We ran r2SCAN meta-GGA on amorphous Zn30Ga29In22Zr19 oxide (remark: a learned potential made the glass) and found that its static relative permittivity εr is 15.319.

When KSrNpO4 in I4mm is calculated with r2SCAN+U, the K 3p orbital occupancy per atom is 5.9, the occupied K 3p band center relative to the valence band maximum is -13.45 eV, the Np 6d orbital occupancy per atom is 1.6, the occupied Np 6d band center relative to the valence band maximum is -4.10 eV, the Np 5f orbital occupancy per atom is 3.7 and the occupied Np 5f band center relative to the valence band maximum is -1.67 eV.

When interstitial H in wurtzite ZnO in P63mc is calculated with HSE06 hybrid DFT (remark: shallow levels aren't counted), the stable charge state for all Fermi levels in the gap is 1 e.

We ran r2SCAN+U, with HSE06's ε∞ on FeB₂O₄ in I-4, no. 82 and found that its highest Γ-point phonon frequency including LO–TO splitting is 1185 cm-1 and its spectral width with ε′ < 0 between 770 and 1250 cm⁻¹ is 193 cm-1.

We ran HSE06 hybrid DFT on Ti₃Mo₂ in I4/mmm, no. 139 and found that its bulk modulus B is 154 GPa.

We ran r2SCAN+U on Ni₂ZrO₅ in P2₁/c, no. 14 (remark: the magnetic order is undecided) and found that its maximum magnetic moment on an individual atom is 1.66 μB, its saturation magnetization is 0.00 T, its spin polarization ratio at the Fermi energy (absolute value) is 0.00 % and its energy advantage of parallel spin alignment over the best alternative arrangement is -8 meV per magnetic atom.

We ran SevenNet-l3i5 (machine-learned potential) on Zr₄C₂SbS in P-6m2, no. 187 and found that its formation energy from the elements is -1.1 eV per atom.

We ran r2SCAN meta-GGA on orthorhombic Bi₂SiO₅ in Cmc2₁, no. 36 and found that its frequency of the most intense Raman mode is 99 cm-1, its area fraction of the most intense Raman line in per cent is 22, its scattering efficiency of the strongest Raman line is 180 ×10⁻⁹ per cm per sr, its Raman efficiency (total) is 820 ×10⁻⁹ per cm per sr and its average high-frequency dielectric constant ε∞ is 4.55.

We ran r2SCAN meta-GGA on Sr2Pd6ZnB in R-3m (remark: metallic, and in good metals electrons carry most of the heat) and found that its Pugh's ductility index (B/G) is 2.63, its longitudinal elastic wave velocity (vl) is 4.30 km s⁻¹, its shear wave velocity is 2.16 km s⁻¹, its average sound velocity is 2.43 km s⁻¹, its Debye temperature is 273 K and its theoretical minimum κL is 0.69 W/m·K.

We ran r2SCAN+rVV10 on CrN₂H₂ in P6₃/mmc, no. 194 and found that its modulus of elasticity in shear is 60 GPa and its E-modulus is 144 GPa.

When KNaFeBr₄ in P2₁, no. 4 is calculated with r2SCAN+U+rVV10, the volume is 30 Å³ per atom.

We ran r2SCAN+rVV10 on Mg(H₂PO₄)₂·2H₂O in P2₁/c, no. 14 and found that its monolayer electron affinity is 1.03 eV, its monolayer thickness excluding van der Waals radii is 4.98 Å, its layer-to-layer distance in the crystal is 4.34 Å and its shortest distance between atoms in adjacent layers is 1.65 Å.

We ran HSE06 hybrid DFT on rock-salt YN (-1.5% biaxial strain in the (111) plane, other dimensions held) and found that its calculated direct gap Eg,dir is 1.419 eV, its ΔE vs. the undeformed cell is 9.179 meV atom⁻¹ and its mean biaxial stress (tension positive) is -6.956 GPa. When unstrained YN (Fm-3m) is measured, the smallest direct gap is 1.45 eV (powder, optical absorption edge).

When MnFe₁₁Ir₄ in Pm-3m, no. 221 (+0.8% biaxial strain in the (001) plane) is calculated with PET-OMat-S (machine-learned potential), the ΔE vs. the undeformed cell is 1.162 meV atom⁻¹ and the mean biaxial stress (tension positive) is 1.831 GPa.

We ran r2SCAN+rVV10 with HSE06 band edges on hexagonal MoSe₂(0001)/cubic BN(110) and found that its VBO (MoSe₂ relative to BN) is 2.68 eV and its CBO (MoSe₂ relative to BN) is -1.71 eV.

When glassy 81ZrO₂-19BaO (mol%) is calculated with r2SCAN+rVV10 (remark: a learned potential made the glass), the harmonic phonon specific heat at 500 K is 0.491 kJ/(kg K) and the harmonic phonon specific heat at 600 K is 0.506 kJ/(kg K).